Simulation summary

We ran DFT (PBEsol) on trigonal ScIn₂N₃ (space group P3̄m1, trigonal) and found that its electron effective mass is 0.16 m_e.
We ran r2SCAN meta-GGA on LiV2B6 (space group P6/mmm) and found that its density is 3.90 g/cm³, its cohesive energy is 5.93 eV/atom and its states at Fermi level is 0.24 per eV per atom.
When monoclinic Co₈O₉ (space group Cm, monoclinic) is calculated with r2SCAN+U, the volume is 12 Å³/atom.
When rhombohedral ScCrO₃ (scandium chromite) (space group R3c, rhombohedral) is calculated with r2SCAN meta-GGA, the largest atomic moment is 2.34 μB, the magnetisation is 0.00 T and the lead of parallel spins over the best other order is -11 meV per magnetic atom. In experiments on ScCrO3 (Pnma), the ordered moment is 2.7 μB (for Cr, at 1.5 K, by neutron diffraction, on a powder).
We ran r2SCAN meta-GGA on rhombohedral RbPbF₃ (rubidium lead fluoride) (space group R3m, rhombohedral) and found that its density is 5.37 g/cm³, its energy above competing phases is 51 meV/atom and its cohesive energy is 3.90 eV/atom.
When cubic Hg₄Ir (space group Im3̄m, cubic) is calculated with PBEsol with the coupling to phonons, the Sommerfeld coefficient γ is 7.90 mJ/(mol K²).
We ran r2SCAN meta-GGA on tetragonal AuMgBaK₃ (space group P4/nmm, tetragonal) and found that its formation energy is -0.3 eV/atom.
When cubic ordered Zr₀.₂₅Hf₀.₇₅N (space group Pm3̄m, cubic) is calculated with PET-OMAD-S (machine-learned potential), the bulk modulus is 263 GPa.
We ran r2SCAN meta-GGA on orthorhombic TaKSe₃ (space group Cmc2₁, orthorhombic) and found that its density is 5.33 g/cm³ and its states at Fermi level is 0.052 per eV per atom.
We ran r2SCAN+U on monoclinic Mn₉O₈F₂ (space group C2, monoclinic) and found that its density is 4.45 g/cm³ and its energy above competing phases is 31 meV/atom.
When cubic Li₈S₃O (space group Pm3̄m, cubic) is calculated with DFT (PBEsol), the highest zone-centre vibration of the computed cell is 575.3 cm⁻¹.
When β-lithium orthovanadate is calculated with r2SCAN meta-GGA, the magnetic moment is 0.0 μB/atom.
We ran r2SCAN+rVV10 on orthorhombic Y₇C₃OI₆ (space group Pmma, orthorhombic) and found that its volume is 28 Å³/atom.
We ran an independent-particle absorption spectrum (r2SCAN+rVV10, shifted to HSE06's gap) on orthorhombic GaLi₃P₂ (space group Cmce, orthorhombic) (gap: HSE06, wavelength: 589, thickness: 500) and found that its calculated height of the onset of absorption above the band gap is 0.62 eV, its refractive index at 589 nm is 2.97 and its birefringence at 589 nm is 0.118.
When tetragonal ordered Sc₀.₅Ga₀.₅N (space group P4̄m2, tetragonal) (on the lattice of InGaN2) is calculated with DFT-LDA, the calculated smallest direct gap is 2.004 eV.
We ran PET-OMAD-S (machine-learned potential) on Mg4Ag3AuSb4 (space group P-43m) and found that its formation energy is -0.3 eV/atom.